| formula | symmetry | case | functional | remark | result | measured |
|---|---|---|---|---|---|---|
| orthorhombic LaTaO4 | - | - | DFT (PBE) | - | density 7.56 g/cm³; energy above competing phases 10 meV/atom; cohesive energy 7.37 eV/atom | - |
| PdTeSe | P2_13 | - | r2SCAN meta-GGA | - | magnetic moment 0.00 μB/atom | - |
| Ca3BeON2 | P4/mmm | - | r2SCAN meta-GGA | - | formation energy -1.73 eV/atom | - |
| LiCaBi | Pnma | - | DFT (PBE) | - | density 5.37 g/cm³; cohesive energy 2.84 eV/atom | - |
| Pt2Al3 | P-3m1 | [0001] axis strained by +1%, remaining dimensions unchanged | DFT (PBEsol) | - | density of states within about 0.2 eV of the Fermi level 0.172 states/eV per atom; Drude plasma energy (mean over directions) 5.392 eV; Drude plasma energy (in the basal plane) 5.862 eV; Drude plasma energy (along c) 4.301 eV; resistivity times mean free path, ρλ (mean over directions) 17.38 10⁻¹⁶ Ω m²; resistivity times mean free path, ρλ (in the basal plane) 14.68 10⁻¹⁶ Ω m² | - |
| LiLuRh | Pnma | - | DFT (PBE) | - | calculated band gap 0.00 eV | - |
| Cs2NiAs2 | Cmcm | - | r2SCAN meta-GGA | - | density 4.87 g/cm³; energy above competing phases -34 meV/atom; cohesive energy 2.90 eV/atom | - |
| KLiSiF6 | P312 | - | r2SCAN+rVV10 | - | static dielectric constant 4.4 | - |
| oxygen (coordination number 3) next to Nb and Si in the HfO2 host with μ(O) at −3 eV relative to its reference | - | - | VASP (PBEsol, Makov-Payne) | Fermi level 2 eV below the conduction edge | formation energy 1.62 eV | - |
| Y2PBr2 | P-3m1 | - | vdW-DF3-opt2 | - | exfoliation energy 15.0 meV/Å² | - |
| GeSe2 | P-3m1 | - | DFT-LDA | - | density of states within about 0.2 eV of the Fermi level 0.316 states/eV per atom; mean Fermi velocity 3.587 10⁵ m/s | - |
| NbMo | Pm-3m | - | DFT (PBE) | - | Poisson's ratio (Hill average) 0.338; longitudinal speed of sound in a polycrystal 5.864 km/s; transverse speed of sound in a polycrystal 2.904 km/s; elastic Debye temperature 378.7 K | Nb0.5Mo0.5 (alloy, bcc, Im-3m): Debye temperature 380 K (calorimetric) |
| hexagonal Li3P(10-10) surface | - | 10.9 Å thick layer | DFT (PBE) | - | calculated band gap 0.37 eV | - |
| Na2HfSe3 | Fddd | - | HSE06 hybrid DFT | - | calculated least direct gap 2.39 eV | - |
| tetragonal PbSnF4 | - | - | r2SCAN+rVV10 | - | formation energy -2.53 eV/atom | - |
| Au3Ag3Bi2 | Pmm2 | lattice parameters set to Au3Ag3Sn2 values | DFT (PBE) | - | density of states within about 0.2 eV of the Fermi level 0.335 states/eV per atom | - |
| AlB2-type VB2 | - | - | MACE-MPA-0 (machine-learned potential) | - | volume 7.8 Å³/atom | volume 7.93 Å³/atom (295 K, diffraction) |
| Ti2AlC MAX phase | P63/mmc | +2% biaxial strain in the (0001) plane | DFT (PBE) | - | density of states within about 0.2 eV of the Fermi level 0.331 states/eV per atom | - |
| Li3Al2 | R-3m | - | DFT (PBEsol) | - | resistivity at 300 K 9.9 μΩ cm | - |
| Y4Al2Te | I-42d | - | r2SCAN meta-GGA | - | formation energy -0.66 eV/atom | - |
| Ba3Mn2O5 | C2/m | - | r2SCAN+U | - | density 5.79 g/cm³ | - |
| Y3ScNi4Bi4 | P-43m | - | DFT (PBEsol) | - | volume 21.2 Å³/atom | - |
| LuCuGe | P63mc | - | r2SCAN meta-GGA | - | density 9.76 g/cm³; energy above competing phases -59 meV/atom; cohesive energy 4.74 eV/atom; states at Fermi level 0.12 per eV per atom | - |
| CaCu5 | P6/mmm | lattice parameters set to YCu5 values | AM05 | - | density of states within about 0.2 eV of the Fermi level 0.417 states/eV per atom | - |